AuInSn (No. 129) / SevenNet-0 (machine-learned potential) / elastic stiffness c44 3.62 GPa / ν_VRH 0.443 / longitudinal sound speed in the polycrystalline material 2.451 km/s / vt (polycrystal) 0.782 km/s / elastic-constant Debye temperature TD 89.91 K
AlNiRu (No. 156) / MACE-MPA-0 (machine-learned potential) / elastic stiffness c44 83.45 GPa / ν_VRH 0.311 / longitudinal sound speed in the polycrystalline material 6.290 km/s / vt (polycrystal) 3.292 km/s / elastic-constant Debye temperature TD 466.9 K
Al2CuRu3 (No. 164) / PET-OMAD-S (machine-learned potential) / elastic stiffness c44 77.31 GPa / ν_VRH 0.314 / longitudinal sound speed in the polycrystalline material 6.041 km/s / vt (polycrystal) 3.148 km/s / elastic-constant Debye temperature TD 447.0 K
CuWMoAl (F-43m) / r2SCAN meta-GGA / elastic stiffness c44 106.7 GPa / orientationally averaged unscreened plasma frequency 5.419 eV / (ρλ)_avg over directions 10.08 10⁻¹⁶ Ω m² / ν_VRH 0.382
AlTi (No. 194) / EAM (force field) / elastic stiffness c44 17.74 GPa / ν_VRH 0.319 / longitudinal sound speed in the polycrystalline material 4.998 km/s / vt (polycrystal) 2.578 km/s / elastic-constant Debye temperature TD 331.2 K [expt.: AlTi (γ, P4/mmm): Poisson's ratio = 0.238]
bcc thallium / DFT (PBE) / elastic stiffness c44 9.67 GPa / ν_VRH 0.393 / longitudinal sound speed in the polycrystalline material 1.794 km/s / vt (polycrystal) 0.754 km/s / elastic-constant Debye temperature TD 80.33 K [expt.: C44 = 12 GPa (at 523 K, by inelastic neutron scattering); Tl (P63/mmc): transverse speed of sound = 480 m/s, Debye temperature = 78 K (low-temperature value); Tl (hcp, P63/mmc): Poisson's ratio = 0.46, longitudinal speed of sound = 1630 m/s]
scheelite-type PbWO4 (I41/a) / DFT (PBEsol) / elastic stiffness c44 23.20 GPa / ν_VRH 0.349 / longitudinal sound speed in the polycrystalline material 3.566 km/s / vt (polycrystal) 1.719 km/s / elastic-constant Debye temperature TD 234.2 K
NbCoAl2 (I-4m2) / PET-OMat-S (machine-learned potential) / elastic stiffness c44 38.41 GPa / ν_VRH 0.372 / longitudinal sound speed in the polycrystalline material 5.827 km/s / vt (polycrystal) 2.632 km/s / elastic-constant Debye temperature TD 361.1 K
CaP2Zn2 (No. 164) / PET-OMAD-S (machine-learned potential) / elastic stiffness c44 36.99 GPa / ν_VRH 0.244 / longitudinal sound speed in the polycrystalline material 5.603 km/s / vt (polycrystal) 3.261 km/s / elastic-constant Debye temperature TD 407.2 K
bcc vanadium / DFT-LDA / elastic stiffness c44 15.72 GPa / ν_VRH 0.428 / longitudinal sound speed in the polycrystalline material 6.093 km/s / vt (polycrystal) 2.161 km/s / elastic-constant Debye temperature TD 314.2 K [expt.: C44 = 42.6 GPa (bcc, 298 K), Poisson's ratio = 0.36 (commercial-purity metal), longitudinal speed of sound = 5.93 km/s (polycrystal, 295 K, ultrasonic interferometry), transverse speed of sound = 2.78 km/s (polycrystal, 295 K, ultrasonic interferometry), Debye temperature = 383 K (A2)]
zircon-type lutetium phosphate / PET-OMAD-S (machine-learned potential) / elastic stiffness c44 51.26 GPa / ν_VRH 0.253 / longitudinal sound speed in the polycrystalline material 5.705 km/s / vt (polycrystal) 3.280 km/s / elastic-constant Debye temperature TD 477.6 K [expt.: C44 = 84.6 GPa (Brillouin scattering), Poisson's ratio = 0.31 (Hill average of elastic constants measured by Brillouin scattering), longitudinal speed of sound = 6.396 km/s (single crystal, Hill average of earlier measured single-crystal elastic constants), transverse speed of sound = 3.351 km/s (single crystal, Hill average of earlier measured single-crystal elastic constants), Debye temperature = 495.1 K (single crystal, from elastic constants)]
cristobalite-like boron phosphate / PET-OMAD-S (machine-learned potential) / elastic stiffness c44 64.62 GPa / ν_VRH 0.103 / longitudinal sound speed in the polycrystalline material 7.030 km/s / vt (polycrystal) 4.676 km/s / elastic-constant Debye temperature TD 690.6 K